Calculated properties

At the DFT-r2SCAN level, tetragonal FeCoIr₂ (P4/mmm, No. 123) shows an unscreened free-electron (Drude) plasma energy of 4.33 eV, a plasmonic figure of merit −ε′/ε″ at 633 nm of 0.32, a solar absorptance of an opaque sample of 29 %, a T_vis of a 10 nm film of 9 % and an average interband ε₂ between 800 and 2500 nm of 72.

According to r2SCAN+rVV10 with HSE06 band edges, a TaN(101̄0) [P6̄m2] contact to trigonal CaZn₂P₂(0001) (remark: this method failed a lab check: a barrier's change between two metals on one substrate) has a barrier height Φ_Bn of 1.51 eV and a barrier height Φ_Bp of -0.01 eV.

According to r2SCAN+rVV10, orthorhombic Cs₂PaSe₃ (Cmcm, No. 63) has a first-neighbor distance r(Pa–Se) of 2.65 Å and a first-neighbor distance r(Cs–Se) of 3.59 Å.

According to DFT-r2SCAN, orthorhombic LaPt₂Al₄ (Pnma, No. 62) has a g(E_F) of 0.35 per eV per atom.

According to rev-vdW-DF2, trigonal zinc telluride (ZnTe) (P3̄m1, No. 164) has a lowest ω_opt(Γ) (< 0 if imaginary) of 30.32 1/cm, a lattice thermal conductivity (κ_xx + κ_yy + κ_zz)/3 at 300 K of 4.241 W/m-K, an in-plane (⊥ c) lattice thermal conductivity at 300 K of 5.893 W/m-K, a lattice contribution to the c-axis thermal conductivity at 300 K of 0.937 W/m-K and a κ_l,avg (300 K, no isotope scattering) of 4.300 W/m-K. In the lab, ZnTe (F-43m) shows a thermal conductivity of 18 W/(m K) (300 K). In the lab, ZnTe (cubic, F-43m) shows a thermal conductivity of 0.18 W/(cm K) (300 K).

At the DFT-r2SCAN level, tetragonal WCr₂Ga (P4/mmm, No. 123) shows a real permittivity ε′ at 633 nm of 23 and a dielectric loss factor ε″ at 633 nm wavelength of 24.

At the HSE06 + SOC level, electrons as charge carriers in Rh2O3(III)-type indium sesquioxide shows a thermoelectric power (TEP) at 300 K with doping of 1e+18 per cubic centimetre of -290 μV/K, a thermoelectric power (TEP) at 300 K with doping of 1e+19 per cubic centimetre of -117 μV/K and a thermoelectric power (TEP) at 300 K with doping of 1e+20 per cubic centimetre of -31 μV/K.

At the DFT-r2SCAN level, Co7Ge (Pmm2) shows a maximum atomic magnetic moment μ_max of 1.95 μB, a magnetisation μ_0M of 1.58 T, an abs(P(E_F)) of 55 % and an energy of the lowest non-ferromagnetic order relative to the ferromagnetic state of 111 meV per magnetic atom.

At the DFT-r2SCAN level, tetragonal Sr₂Ag₃InSn₄ (P4̄m2, No. 115) (remark: metallic, and in good metals electrons carry most of the heat) shows a Pugh's ratio B/G of 2.44, a longitudinal acoustic velocity of 3.53 km/s, a transverse sound velocity of 1.81 km/s, a v_m of 2.03 km/s, a characteristic Debye temperature Θ of 204 K and an amorphous limit of the lattice thermal conductivity of 0.45 W/m-K.

At the the study of a defect (r2SCAN, along one configuration coordinate) level, a chromium atom occupying a silicon lattice site (Cr_Si) in quartz (silicon(IV) oxide) (P3₂21, No. 154) shows a full width at half-maximum (FWHM) of the defect-related PL band at 300 K of 0.89 eV and a Huang-Rhys factor of the defect of 15.1.

At the r2SCAN+rVV10 level, orthorhombic HgSnSe₃ (100) (C222, No. 21) shows a surface energy σ of 0.24 J/m².

According to r2SCAN + SOC, tetragonal Ta₂MnCoIr₂Zn₂ (P4̄m2, No. 115) has an anisotropy constant K of -3.64 MJ/m³, a magnetic anisotropy ΔE of -1.3 meV per magnetic atom and a net spin magnetization of 0.18 T.

At the DFT-r2SCAN level, Cs2P2SO5 (Imm2) shows a V/N of 23.8 Å^3/atom.

At the DFT-r2SCAN level, monoclinic Ba₃PdZn (P2₁/m, No. 11) shows an average net Bader charge per Ba atom of 0.91 e, an average net Bader charge per Pd atom of -1.83 e and an average net Bader charge per Zn atom of -0.91 e.

At the DFT-r2SCAN level, tetragonal Hf₂Ni₂Cu (P4/mbm, No. 127) shows a bulk resistivity times mean free path along the axis where the product is largest of 14.6 ×10⁻¹⁶ Ω m².

At the r2SCAN+rVV10 level, tetragonal CdBi₂ (I4₁22, No. 98) shows an absorption cross section per unit volume of a small sphere in water from 400 to 700 nm of 10 μm²/μm³ and an absorption cross section per unit volume of a small sphere in water from 700 to 1350 nm of 2.0 μm²/μm³.

At the r2SCAN+rVV10 with HSE06 band edges level, a missing phosphorus atom (v_P) in tetragonal In₂AsP (I4̄2d, No. 122) (defect formation energy minimized over growth conditions) (remark: further charges may be stable) shows a formation energy with the Fermi level at midgap of 1.70 eV.

According to r2SCAN on a learned potential's paths, magnesium vacancy diffusion in columbite magnesium metaniobate (ion charge: 2, path: the easiest) has a migration energy barrier of 1.71 eV.

According to DFT-r2SCAN, tetragonal RbBa₄Nb₁₃O₂₂ (P4/nmm, No. 129) has a formation energy from the elements of -2.70 eV/atom.

At the r2SCAN with HSE06 band edges level, a missing sulfur atom (v_S) in orthorhombic ZnBe₂S₃ (Fdd2, No. 43) (Wyckoff 16b, (x, y, z) = (0.02, 0.42, 0.62)) shows an E(2+/0) - E_VBM of 1.59 eV, an E_CBM - E(2+/0) of 2.51 eV, an E(0/-) - E_VBM of 3.81 eV, an E_CBM - E(0/-) of 0.29 eV, an E(-/2-) - E_VBM of 3.95 eV and an E_CBM - E(-/2-) of 0.15 eV.

At the r2SCAN+rVV10 level, trigonal RbSrInCl₆ (P3̄1c, No. 163) shows a mean atoms-in-molecules (AIM) basin volume for Rb of 28.9 Å3, a mean atoms-in-molecules (AIM) basin volume for Sr of 19.2 Å3, a mean atoms-in-molecules (AIM) basin volume for In of 13.6 Å3 and a mean atoms-in-molecules (AIM) basin volume for Cl of 36.3 Å3.

At the r2SCAN+rVV10 level, SrMgSbBr (R-3m) shows a magnitude of C_Q(Mg) of 0.199 MHz, a position of the highest-frequency peak in the magnesium NQR spectrum of 0.060 MHz, a V_zz at the Sb nucleus of -0.79 ×10²¹ V/m², a quadrupole asymmetry parameter for antimony of 0.00, a magnitude of C_Q(Sb) of 10.4 MHz and a position of the highest-frequency peak in the antimony NQR spectrum of 3.11 MHz.

According to DFT-r2SCAN, rhombohedral In₃Al₂P₄Sb (112̄0) (R3m, No. 160) (8.3-Å-thick slab) has a surface ionization energy of 5.34 eV.

At the DFT-r2SCAN level, tetragonal Ca₂Mn₃CuGe₄ (P4̄m2, No. 115) shows a net magnetic moment μ of 0.40 μB per atom.

According to r2SCAN+U, triclinic Mn₂GaCrO₆ (P1, No. 1) has a bulk modulus B of 205 GPa.

At the DFT-r2SCAN level, monoclinic Cu₂HfTe₂S (C2/m, No. 12) (remark: without LO-TO splitting) shows a highest optical phonon frequency at Γ of 300 1/cm.

At the DFT-r2SCAN level, tetragonal La₂MgNi₃As₄ (P4̄m2, No. 115) shows a bare plasma frequency ω_pl of 2.69 eV, a root-mean-square Fermi velocity of 3.62 ×10⁵ m/s, a product of resistivity and mean free path of 27.7 ×10⁻¹⁶ Ω m², a minimum unscreened plasma frequency of 2.21 eV, a max. plasma freq. of 2.90 eV and a best-axis ρλ of 24.5 ×10⁻¹⁶ Ω m².

At the DFT-r2SCAN level, triclinic Li₁₈Cd₁₁Sn₉SbHS₃₉ (001) (P1, No. 1) shows a surface energy σ of 0.49 J/m².

At the r2SCAN+rVV10 level, triclinic C₁₆H₄F₆P₂Se₂ (P1̄, No. 2) (remark: doubtful: the cell isn't fully relaxed) shows a directionally averaged hole effective mass (harmonic mean) of 2.233 m_0.

According to HSE06+BSE, lonsdaleite (carbon) (P6₃/mmc, No. 194) (relaxed from the hexagonal diamond structure) has a real part of the complex refractive index at 589 nm with excitonic effects of 2.430. When C (diamond, Fd-3m) is measured, the refractive index is 2.417 (average index).

According to r2SCAN + SOC, Lu15ScO24 (C2) has a r2SCAN gap with SOC of 3.97 eV.

According to r2SCAN+rVV10, orthorhombic TlH₂I (Pmmn, No. 59) has a m*_h,a of 0.34 m_0, a hole effective mass along b of 0.46 m_0 and a m*_h,∥c of 42 m_0.